At the PET-OMat-S (machine-learned potential) level, Ga₂Ni₂YMg (P3̄m1) shows a mean atomic volume of 16.8 Å³/atom.
At the r2SCAN level, Ga₂Na₂GeS₆ (Fdd2) shows a longitudinal piezoelectric e constant maximised over direction of 0.54 C/m2 and a magnitude of the piezoelectric charge constant under hydrostatic pressure of 0.5 pC/N.
According to r2SCAN+rVV10, CaGa2Br8 (C2/m) has a size of the Ga NMR quadrupolar coupling CQ of 15.6 MHz and a max. NQR freq. (Ga) of 7.91 MHz.
According to r2SCAN, a configurationally random alloy of Cu₁.₈₇₅Ag₁.₁₂₅PS₄ (Pmn2₁) has a ΔHf of -0.31 eV per atom.
According to PET-OMat-S (machine-learned potential), a (311) slab of L12 GaFe₃ (d_slab = 4.3 Å) has a surface energy σ of 1.99 J/m2.
According to HSE06, TiMn₃Na₄S₈ (R3̄m) has a calculated bandgap of 0.00 eV.
According to r2SCAN, Cr₃N₂ (R3̄c) has a N(EF) of 0.36 per eV per atom.
At the r2SCAN+rVV10 level, AmCsCl₆ (R3̄m) shows a mean atomic volume of 31.3 Å³/atom.
At the PET-OMat-S (machine-learned potential) level, FeMnCsO₆ (P3̄1m) (remark: not the ground state) shows a mean atomic volume of 16.3 Å³/atom.
Measurements on Ta3Se12I (P4/mnc) find a = 9.477, c = 19.071 Å. According to PBEsol, Ta₃Se₁₂I (P4/mnc) has a crystal density of 6.411 g cm⁻³, an average nearest-neighbor distance of 2.490 Å, a lattice constant a of 9.385 Å, a c of 19.03 Å and an average distance from Ta to its 8 nearest neighbors of 2.647 Å.
At the r2SCAN with HSE06 band edges level, the O_F defect in CaSrF₄ (R3̄m) (on the 6c site with fractional coordinates (0, 0, 0.38)) shows a zero-phonon transition energy for electron capture by the q = 0 defect of 4.99 eV, a Franck–Condon shift for electron capture at charge 0 of 1.82 eV, an avg. phonon energy (e⁻ capture at q = 0) of 38 meV, a lower limit on the Huang–Rhys factor for electron capture by a center of charge 0 of 48.5 and a free-to-bound emission peak (radiative electron capture, initial q = 0) of 3.16 eV.
Experimentally, unstrained NbBaO3 (Pm-3m) has a volume of 13.18 Å³/atom (diffraction). At the r2SCAN level, cubic perovskite NbBaO₃ (Pm3̄m) ((110) in-plane biaxial strain of +1%) shows a mean atomic volume of 13.9 Å³/atom.
Experimentally, C5H12O4 (I-4) has a formation enthalpy of -920.5 kJ/mol (combustion calorimetry). According to r2SCAN+rVV10, C₅H₁₂O₄ (I4̄) has a ΔHf of -0.51 eV per atom.
At the PBEsol level, Br substituting for At (2-fold site) in a sheet of LaAt3 (1 in 24) shows a calculated width of the largest electronic gap close to EF of 1.739 eV and a calculated energy gap between occupied and unoccupied states of 1.739 eV.
According to r2SCAN + SOC, electrons in SrAl4O7 (Pmn21) has a thermoelectric power (TEP) at room temperature with doping of 1e+18 per cubic centimetre of -386 uV/K, a thermoelectric power (TEP) at room temperature with doping of 1e+19 per cubic centimetre of -196 uV/K and a thermoelectric power (TEP) at room temperature with doping of 1e+20 per cubic centimetre of -60 uV/K.
At the r2SCAN+rVV10 level, ZnBiNaCl₆ (P3̄1c) shows a minimum Zn–Cl interatomic distance of 2.47 Å, a minimum Bi–Cl interatomic distance of 2.72 Å and a minimum Na–Cl interatomic distance of 2.80 Å.
According to r2SCAN, a (101) slab of Ga₁₆NiSr₇Te₁₆Se₁₆ (P2) (without spin polarization) has a surface energy σ of 0.22 J/m2.
According to LDA, an ultrathin sheet of ZnPbO₂ (P4mm) (1L nanosheet) has an energy of cleavage of 0.21 J/m2.
According to r2SCAN with HSE06 band edges, the interface between MgIr₂ and Si(110) (remark: this method failed its lab check) has an n-SBH of 0.65 eV and a p-SBH of 0.47 eV.
According to r2SCAN + SOC, AuRb₄ICl₂ (P2/m) has a spin-orbit-induced spin splitting in the valence band of 0.00 meV, a k-linear spin-splitting coefficient of the valence band of 0.00 eV Å, an energy separation of the spin-split conduction bands of 0.00 meV and a spin-splitting strength α in the conduction band of 0.00 eV Å.
According to r2SCAN, Ni₄Co₃ (I4/mmm) has a crystal density of 9.22 g cm⁻³, an E_compound − E_competing phases of 19 meV per atom, a cohesive energy of 4.69 eV per atom and a density of states at the Fermi energy of 0.88 per eV per atom.
According to r2SCAN, Ag₂Y₂Se₃S (Cm) has an electron Fröhlich parameter αe of 1.01, a polaronic binding energy of a conduction electron of 30 meV, a polaron mass for electrons of 0.48 m₀, a hole polaron coupling constant (Froehlich alpha) of 1.19, an E_bind of the hole polaron of 35 meV and an effective mass of the hole polaron of 0.70 m₀.
At the r2SCAN+rVV10 level, amorphous titanium hafnium oxide (Ti₀.₈₅Hf₀.₁₅O₂) (remark: a learned potential made the glass) shows a harmonic heat capacity at 500 K of 0.660 J/(g K) and a harmonic heat capacity at 600 K of 0.685 J/(g K).
According to r2SCAN+rVV10, Fr2CdBr2Cl2 (I4/mmm) has an electron DOS effective mass of 0.45 m₀, an effective density of states at the conduction band edge at room temperature of 7.5e+18 per cm³, a gap to the next-higher conduction band of 2.07 eV, a mh of 3.7 m₀, an effective hole mass for density of states calculations of 5.8 m₀ and a VB effective density of states at room temperature of 3.5e+20 per cm³.
According to r2SCAN, Sc₆As₂TeSe₃ (C2/m) has a lightness (L*) of 55, a CIE a* of -3, a CIELAB b* of -8 and a CIELAB chroma C* of 9.
According to r2SCAN, a (101̄) slab of dmitryivanovite (Al₂CaO₄) (remark: perhaps lowered by a distortion) has a surface energy σ of 1.31 J/m2.
According to r2SCAN with HSE06 band edges, the Ca_La defect in La₂Se₃O₉ (Pnma) has a (0/-) thermodynamic transition level above the valence band edge of 1.05 eV and a (0/-) thermodynamic transition level below the conduction band edge of 4.00 eV.
At the PBEsol level, Rh₃TiHf₂ (P4/mmm) shows an electronic DOS in a window of about ±0.2 eV centered on the Fermi energy of 0.980 states/eV per atom, a modulus of rigidity (Hill average) of 41.43 GPa, a polycrystalline Young's modulus (Hill) of 116.1 GPa, a C11 of 223.9 GPa, a C12 of 171.5 GPa and a C13 of 182.4 GPa.
According to r2SCAN+U, Cr₄Si₂O₇Cl₂ (Pc) has an E_hull of 53 meV per atom and a crystal density of 3.47 g cm⁻³.
According to r2SCAN+U, GaNiAgF₆ (P3̄1c) has a ∂Eg/∂p of -62.5 meV/GPa, a calculated volume deformation potential of the band gap aV of 3.24 eV, a calculated V(∂Eg^dir/∂V) of 3.24 eV, a logarithmic volume derivative of the magnetic moment of 0.00 and an inverse volume compressibility of 51.8 GPa.
According to HSE12s, AlGaSe5 (I-4) has a calculated bandgap of 2.40 eV.
At the r2SCAN+D3(BJ) level, SnTe₂ (R3̄m) shows a frequency of the lowest Γ-point optical mode (negative values denote imaginary frequencies) of 74.25 cm⁻¹.